Calculated properties

Cu3Se2S (Cmcm) was studied in r2SCAN, where its volume per atom equals 18.5 A^3/atom.
Within r2SCAN+rVV10, As1 Bi1 Cs2 Li4 (#25) is found to have a volume per atom of 29.6 A^3/atom.
Within r2SCAN, Au11 Cu4 Zn9 (#65) is found to have a volume per atom of 15.3 A^3/atom.
Within r2SCAN, C3 Hf1 Ti2 (#71) is found to have a volume per atom of 11.0 A^3/atom.
As1 Ge1 Te1 (#52) was studied in r2SCAN, where its volume per atom equals 31.5 A^3/atom.
Within MACE-MPA-0 (machine-learned potential), Mn3 O1 Ti3 (#157) (1 + 1 superlattice) is found to have a volume per atom of 15.7 A^3/atom.
Experiment gives Sr3Cr2O8 (R-3m) a volume of 13.89 Å³/atom (diffraction). Within MACE-MPA-0 (machine-learned potential), Sr3Cr2O8 (R-3m) is found to have a volume per atom of 14.5 A^3/atom.
Ag1 Pd14 V1 (#123) was studied in r2SCAN, where its volume per atom equals 14.9 A^3/atom.
Within r2SCAN, Au4 Bi1 Ge1 Sn2 (#139) is found to have a volume per atom of 22.8 A^3/atom.
B3 Nb2 Rh2 (#8) was studied in r2SCAN, where its volume per atom equals 11.4 A^3/atom.
Within PBEsol, Ge1 Hf1 O8 Si2 (#65) is found to have a volume per atom of 9.4 A^3/atom.
Within r2SCAN, As1 In3 Se4 Zn1 (#1) (P1 order with 39% unlike pairs) is found to have a volume per atom of 28.0 A^3/atom.
BiAuF6 (Fm-3m) was studied in PBEsol, where its volume per atom equals 20.1 A^3/atom.
As1 Ru1 Te1 (#14) was studied in HSE06, where its volume per atom equals 19.5 A^3/atom.
Within PBEsol+D3(BJ)-ATM+SOC, C2H5SbO2 (#1) (at 4 GPa) is found to have a volume per atom of 9.5 A^3/atom.
Within r2SCAN, RbIn(SeO4)2 (R-3) is found to have a volume per atom of 16.0 A^3/atom.
Within r2SCAN, Fe3Co4 (I4/mmm) is found to have a volume per atom of 11.3 A^3/atom.
Al2 Cu3 W1 (#194) was studied in HSE06, where its volume per atom equals 13.4 A^3/atom.
Ba1 Fe2 O6 Sr2 (#139) was studied in r2SCAN+U, where its volume per atom equals 14.6 A^3/atom.
Experimentally, ScIr (Pm-3m) has a volume of 16.48 Å³/atom (diffraction). Within rev-vdW-DF2, B2 ScIr (Pm-3m) is found to have a volume per atom of 16.5 A^3/atom.
CsAuPSeS2 (C2/m) was studied in r2SCAN+rVV10, where its volume per atom equals 27.8 A^3/atom.
C2 Ti1 V2 (#71) was studied in r2SCAN, where its volume per atom equals 11.1 A^3/atom.
Co2 Ge2 Hf1 (#69) was studied in SevenNet-l3i5 (machine-learned potential), where its volume per atom equals 14.6 A^3/atom.
Experimentally, Fe1 Ni1 (P4/mmm) has a volume of 11.49 Å³/atom (diffraction). Fe1 Ni1 (#141) was studied in r2SCAN, where its volume per atom equals 11.3 A^3/atom.